{"compound": "monoclinic zirconium(IV) sulfide (ZrS₂)", "space_group": "C2/m", "method": "DFT-r2SCAN", "mean Bader charge (Zr) [e]": 2.21, "mean Bader charge (S) [e]": -1.11}
{"compound": "La3AgN", "space_group": "Cmcm", "method": "r2SCAN+rVV10", "interband ε2 (3 eV)": 6.6, "interband ε2 (5 eV)": 6.0}
{"compound": "rhombohedral Pb₄SnSeTe₄", "space_group": "R3̄m", "system": "germanium on the tin site, sublattice concentration 1/4", "method": "DFT-HSE06", "substitution energy [eV]": 0.64}
{"compound": "InAlTe3", "space_group": "Cc", "system": "Fe on In's site, in the growth that favours it most", "method": "r2SCAN+rVV10 with HSE06 band edges", "formation energy with Fermi level at valence band top (charge 0) [eV]": 0.60, "formation energy with Fermi level at valence band top (charge -1) [eV]": 1.22, "formation energy with Fermi level at valence band top (charge -2) [eV]": 2.98, "formation energy with Fermi level at valence band top (charge -3) [eV]": 5.25}
{"compound": "La2Ru3Ir", "space_group": "R-3m", "method": "DFT-r2SCAN", "energy of formation [eV per atom]": -0.29}
{"compound": "monoclinic BaBi₂B₄O₁₀", "space_group": "P2₁/c", "system": "barium-on-bismuth antisite defect, at (0.27, 0.65, 0.63) on a 4e lattice site", "method": "r2SCAN with HSE06 band edges", "remark": "further charges may be stable", "zero phonon line (electron capture at charge 0) [eV]": 3.46, "relaxation energy (electron capture at charge 0) [eV]": 1.24, "mean phonon energy (electron capture at charge 0) [meV]": 86, "classical barrier to nonradiative capture (electron capture at charge 0) [eV]": 1.01, "emission peak if radiative (electron capture at charge 0) [eV]": 2.23, "emission width at 300 K (electron capture at charge 0) [eV]": 0.80}
{"compound": "Ca2LaZn", "space_group": "I4/mmm", "system": "(100) surface", "method": "r2SCAN+rVV10", "work function [eV]": 2.92}
{"compound": "orthorhombic iodine", "experiment": "volume 41.15 Å³/atom (100 K, diffraction)", "method": "OFR2", "volume [Å³ per atom]": 40.5}